First-principles data

LiAlAsCl7 (P63mc) was studied in r2SCAN, where its net magnetic moment μ equals 0.0 μB per atom. LiGaSiTe4 (I-4) was studied in r2SCAN, where its net magnetic moment μ equals 0.0 μB per atom. Within r²SCAN+rVV10, Cr2V3I12 (C2/m) is found to have a formation enthalpy of -0.7 eV atom⁻¹. The (0001) surface of LiRh (P-6m2) was studied in PBE, where its surface energy equals 1.2 J/m². Within r²SCAN+rVV10, CaIr2P2 (P3221) is found to have an average electron effective mass of 1.05 m_e. Within HSE06, BaPbZrO4 (Cm) is found to have a calculated lowest direct bandgap of 3.27 eV, a crystal density of 7.23 g/cm³ and a formation energy with respect to competing phases of 123 meV per atom. Zr4TlC3 (R-3m) was studied in r2SCAN, where its net magnetic moment μ equals 0.0 μB per atom. A 2D sheet of α-platinum dioxide (P-3m1) (4 layers) was studied in SevenNet-0+D3(BJ) (machine-learned potential), where its cleavage energy E_cl equals 0.5 J/m². CeRh5As3 (Cmcm) was studied in PBE, where its maximum local moment m_max equals 0.85 μB, its saturation magnetization equals 0.00 T, its Fermi-level spin polarization magnitude equals 0.0 % and its FM stabilisation energy against the most favourable competing order equals -4 meV per magnetic atom. In the lab, PbGa2S4 (Fddd) shows a band gap of 2.85 eV (single crystal, 300 K, optical absorption). Within DD-r²SCANH with spin-orbit coupling, PbGa2S4 (I4) is found to have a calculated band gap E_g of 2.7 eV. LiCaP (Pnma) was studied in HSE06, where its calculated lowest direct bandgap equals 2.03 eV. Within r2SCAN, Cu3Au3Ge (R-3m) is found to have a compression modulus of 135 GPa. In the lab, unstrained GaAs (zincblende, F-43m) shows a band gap of 1.43 eV. Within PBE0@PBE, ZB gallium arsenide (-1% uniaxial strain along [110]) is found to have a calculated lowest direct band-gap energy E_dir of 1.907 eV. TaMoN2 (P63/mmc) was studied in PBE, where its net magnetic moment μ equals 0.0 μB per atom. Fe2NiB (Pnma) was studied in PBE, where its net magnetic moment μ equals 1.1 μB per atom. Within PBE, GeSb2O6 (P312) is found to have a formation enthalpy of -1.4 eV atom⁻¹. YSbTe4 (P4/nmm) was studied in LDA, where its net magnetic moment μ equals 0.0 μB per atom. As measured, AlF3 (phase not stated) has a thermal conductivity of 0.31 W/(m K) (cross-plane, 0.194-0.544 um film on sapphire). α-aluminum fluoride (R-3c) (at 10 GPa) was studied in PBEsol, where its frequency of the lowest Γ-point optical mode (negative values denote imaginary frequencies) equals 207.2 1/cm, its κ_l,avg (300 K) equals 26.81 W/m-K, its basal-plane (⊥ c) lattice thermal conductivity at room temperature equals 22.43 W/m-K, its κ_ph ∥ c at room temperature equals 35.58 W/m-K and its κ_l,avg (300 K, no isotope scattering) equals 26.81 W/m-K. Within PBE, Mn4FeP3 (P6322) is found to have a formation enthalpy of -0.4 eV atom⁻¹. CaMg2As2 (P-3m1) (+0.75% biaxial strain in the (0001) plane) was studied in PBEsol, where its frequency of the lowest Γ-point optical mode (negative values denote imaginary frequencies) equals 109.4 1/cm, its κ_l,avg (300 K) equals 5.560 W/m-K, its basal-plane (⊥ c) lattice thermal conductivity at room temperature equals 5.843 W/m-K, its κ_ph ∥ c at room temperature equals 4.995 W/m-K and its κ_l,avg (300 K, no isotope scattering) equals 5.625 W/m-K. Within PBE, LuZrHgGa2 (Cmmm) is found to have a crystal density of 9.85 g/cm³, a formation energy with respect to competing phases of 62 meV per atom, a crystal binding energy relative to isolated atoms of 3.63 eV atom⁻¹ and a density of states at the Fermi level of 0.48 per eV per atom. Within DD-r²SCANH with spin-orbit coupling, SrSc2O4 (Pnma) is found to have a calculated band gap E_g of 6.2 eV. Experiment gives unstrained ZnO (zinc blende, F-43m) a band gap of 3.27 eV. Within RPBE, zinc-blende ZnO (+1.5% biaxial strain in the (111) plane) is found to have a calculated lowest direct band-gap energy E_dir of 0.604 eV. Within MACE-MPA-0 (machine-learned potential), B2 cobalt aluminide (Pm-3m) (remark: without LO-TO splitting) is found to have a highest Γ-point phonon frequency of 289 1/cm. Within HSE06, Rb2CuScF6 (Fm-3m) is found to have a calculated lowest direct bandgap of 4.00 eV. La2Ir3PtSi4 (P-4m2) was studied in PBE, where its crystal density equals 10.83 g/cm³, its formation energy with respect to competing phases equals 45 meV per atom, its crystal binding energy relative to isolated atoms equals 6.44 eV atom⁻¹ and its density of states at the Fermi level equals 0.52 per eV per atom. Within r2SCAN, La6PbSn (Fm-3m) is found to have a maximum local moment m_max of 0.16 μB, a saturation magnetization of 0.07 T, a Fermi-level spin polarization magnitude of 12 % and a FM stabilisation energy against the most favourable competing order of 4 meV per magnetic atom. Within PBE, ZrTaSi2 (R-3m) is found to have a DOS near E_F (about ±0.2 eV) of 0.579 states/eV per atom and a mean Fermi velocity ⟨v_F⟩ of 4.333 10⁵ m/s. Within PBEsol, LiPtBe2 (Fm-3m) is found to have a logarithmic average phonon frequency ω_log of 19.9 meV, a λ_L (clean limit) of 29 nm, a clean-limit coherence length of 307 nm, a relative spread of the superconducting gap Δ_k across the Fermi surface of 33 % and a product λ⟨ω²⟩ of EPC constant and mean square phonon frequency of 664 meV². As measured, NaNbO3 (orthorhombic, Pbcm) has a density of 4.55 g/cm³. Within r2SCAN, sodium niobate (NaNbO3) (I4/mcm) is found to have a crystal density of 4.58 g/cm³, a formation energy with respect to competing phases of 14 meV per atom and a crystal binding energy relative to isolated atoms of 5.93 eV atom⁻¹. When SrLaMnO4 (alloy, I4/mmm) is measured, the ordered moment is 3.3 μB (for Mn, powder neutron diffraction). SrLaMnO4 (Cmmm) was studied in r²SCAN+U+rVV10 (remark: the magnetic order is undecided), where its maximum local moment m_max equals 3.62 μB, its saturation magnetization equals 0.49 T, its Fermi-level spin polarization magnitude equals 100 % and its FM stabilisation energy against the most favourable competing order equals 0.0 meV per magnetic atom. Within PBE, NiCuAl (P3m1) is found to have a volume per atom of 13 A^3/atom.